| formula | symmetry | system | method | remark | computed E$_{gap}$ [eV] | experimental value |
|---|---|---|---|---|---|---|
| Cd$_{x}$Zn$_{1-x}$Te (x = 0.114) | F-43m | random mixed crystal | HSE | - | 2.2 | - |
| SnRh$_{8}$Sb$_{2}$ | Immm | - | HSE | - | 0.0 | - |
| Pu$_{2}$Ba$_{3}$O$_{5}$S$_{2}$ | I4/mmm | - | HSE | - | 3.1 | - |
| SiP | C2/m | - | HSE06+D3(BJ) | - | 1.6 | SiP (Cmc21): band gap = 1.71 eV |
| MgZnAsI | R-3m | - | mTASK | - | 2.1 | - |
| tetragonal Rb5LiO2Se | P4/mmm, #123 | - | HSE | - | 2.0 | - |
| Rh$_{2}$Pt$_{3}$Se$_{10}$ | P-3m1 | - | r²SCAN+rVV10 | - | 0.0 | - |
| FePd8Ga2 | C2/m | - | r²SCAN | - | 0.0 | - |
| IrTiZr | Imma | - | vdW-DF2 | - | 0.0 | - |
| Pt$_{4}$V | C2/m | on the lattice of VAu4 | PBEsol+DMFT | - | 0.0 | - |
| ordered In$_{0.75}$Ga$_{0.25}$N | P-43m | - | HSEsol | - | 0.9 | - |
| PuLa$_{3}$Cs$_{4}$S$_{8}$ | R-3m | - | HSE | - | 2.5 | - |
| AsPO5 | P212121 | - | HSE | - | 4.7 | - |
| Pd$_{2}$CoTi$_{2}$Si$_{4}$ | P-3m1 | +1.6% uniaxial strain along [11-20], other dimensions held | r²SCAN+rVV10 | - | 0.0 | - |
| Cs$_{2}$SeTe$_{2}$ | Cmc2$_{1}$ | - | HSEsol | - | 1.2 | - |
| Chevrel-phase Mo$_{6}$SrS$_{8}$ | - | - | r²SCAN | - | 0.0 | - |
| Bi$_{2}$O$_{2}$S | Pnnm | +1.5% biaxial strain in the (100) plane | HSE | - | 1.7 | - |
| Al$_{5}$AgNi$_{2}$Co$_{2}$ | P2/m | on the lattice of Co2Ni2CuAl5 | LDA | - | 0.0 | - |
| Zn$_{2}$Tl$_{3}$Cl$_{2}$F$_{5}$ | I4/mmm | - | HSE | - | 3.7 | - |
| Cs3NdSm2Te6 | C2/m | - | HSE | 4f levels left out | 1.9 | - |
| ordered CoSn$_{0.25}$Ge$_{1.75}$ | P-43m | - | LDA | - | 0.0 | - |
| Hf$_{x}$Ti$_{1-x}$O$_{2}$ (x = 0.875) | P2$_{1}$/c | random mixed crystal | HSE | - | 4.4 | - |
| Na2ZnSiS2Se2 | Fmm2 | - | SCAN+rVV10 | - | 1.5 | - |
| Mg$_{2}$GeS$_{4}$ | I-42m | - | HSE | - | 4.0 | - |